First-principles data

Calculations on Sm2Cu(SO4)2(TeO3)2 (space group P-1) with HSE (remark: 4f levels left out) yield a computed least direct gap of 4.38 eV and a computed band gap with spin-orbit coupling of 4.34 eV. Calculations on SnCs2Te3O12 (space group R-3m, #166) with r²SCAN yield a computed least direct gap of 1.85 eV and a computed band gap with spin-orbit coupling of 1.61 eV. With HSE, we obtain for MnZnP2O7 (space group P21/c, #14) a computed least direct gap of 5.07 eV. Calculations on InPbBr3 (space group P21/m, #11) with r2SCAN+rVV10 yield a computed least direct gap of 2.36 eV and a computed band gap with spin-orbit coupling of 2.01 eV. As measured, CaH2 (Pnma) has a density of 1.9 g/cm³ (298 K). Calculations on CaH2 (space group Fm-3m) with HSE06+D3 yield a computed least direct gap of 4.16 eV and a density of 1.84 g/cm³. Calculations on BiTl2P2S7 (space group C2/c, #15) with PBE0 yield a computed least direct gap of 3.71 eV. With HSE, we obtain for PuSrO3 (space group Pnma, #62) a computed least direct gap of 2.61 eV. Calculations on C36H26S4 (space group P-1, #2) with HSE yield a computed least direct gap of 1.33 eV and a computed band gap with spin-orbit coupling of 1.33 eV. Calculations on NiCuSrF6 (space group C2, #5) with HSE yield a computed least direct gap of 4.57 eV. Calculations on 6H-Ta2Ba4O9 (space group P63/m, #176) with r²SCAN yield a computed least direct gap of 4.59 eV and a computed band gap with spin-orbit coupling of 4.58 eV. Calculations on ZnTlKF4 (space group I4mm, #107) with r²SCAN yield a computed least direct gap of 4.44 eV and a computed band gap with spin-orbit coupling of 4.19 eV. With HSE, we obtain for spinel Co3Se4 (space group Fd-3m, #227) a computed least direct gap of 1.81 eV. With HSE, we obtain for RbNaTe5 (space group Cm) a computed least direct gap of 0.72 eV, a computed band gap with spin-orbit coupling of 0.44 eV and a computed least direct gap with spin-orbit coupling of 0.62 eV. Calculations on NH4MgF3 (space group P-4m2, #115) with HSE yield a computed least direct gap of 9.21 eV. As measured, GaSr2SbO6 (B-site ordered tetragonal double perovskite, I4/m) has a band gap of 3.83 eV (powder, 300 K, diffuse reflectance). With HSE, we obtain for GaSr2SbO6 (space group P21/c, #14) a computed least direct gap of 3.25 eV, a computed band gap with spin-orbit coupling of 3.25 eV and a computed least direct gap with spin-orbit coupling of 3.25 eV. With HSE, we obtain for UK2CsF6 (space group R3, #146) a computed least direct gap of 1.70 eV. With HSE, we obtain for Ta2Cd4O9 (space group P-3c1, #165) a computed least direct gap of 3.94 eV. With r2SCAN+rVV10, we obtain for C12H26Cl2N2O4Pd (space group P-1) a computed least direct gap of 2.53 eV. Calculations on SnIn2ZnP4 (space group I-42m, #121) with r2SCANh yield a computed least direct gap of 1.60 eV, a computed band gap with spin-orbit coupling of 1.57 eV, a density of 4.64 g/cm³ and an energy above competing phases of 8 meV/atom. With HSE, we obtain for Zn13Sb8As2 (space group C2, #5) a computed least direct gap of 0.54 eV. With r2SCAN+U+rVV10, we obtain for MnEuI4 (space group P2/m, #10) a computed least direct gap of 0.77 eV and a computed band gap with spin-orbit coupling of 0.49 eV. Calculations on TaGaO3 (space group R3m, #160) with HSE yield a computed least direct gap of 2.36 eV, a density of 7.77 g/cm³ and an energy above competing phases of 227 meV/atom. With HSE, we obtain for DyLiSe2 (space group R-3m, #166) (remark: 4f levels left out) a computed least direct gap of 3.59 eV. With HSE, we obtain for AgHg2AlS4 (space group I-42m) a computed least direct gap of 1.57 eV. Calculations on NaFeCl3 (space group P21/m) with HSE yield a computed least direct gap of 3.75 eV. With HSE, we obtain for Ga2Ge2O7 (space group P21/c, #14) a computed least direct gap of 4.55 eV and a computed band gap with spin-orbit coupling of 4.55 eV. With HSE, we obtain for WNa5SbSe8 (space group I-4m2, #119) a computed least direct gap of 2.18 eV. Calculations on CeFrS2 (space group R-3m, #166) with HSE yield a computed least direct gap of 2.81 eV. Calculations on WMnYNaO6 (space group P21, #4) with HSE yield a computed least direct gap of 3.27 eV and a computed band gap with spin-orbit coupling of 3.18 eV. Calculations on C8H8ClNO6 (space group P-1, #2) with HSE yield a computed least direct gap of 3.93 eV and a computed band gap with spin-orbit coupling of 3.55 eV. With r2SCAN+U, we obtain for Co3B7O13I (space group R3c) a computed least direct gap of 3.50 eV and a computed band gap with spin-orbit coupling of 3.36 eV. With r²SCAN, we obtain for V4Li3NaO12 (space group C2, #5) a computed least direct gap of 3.49 eV.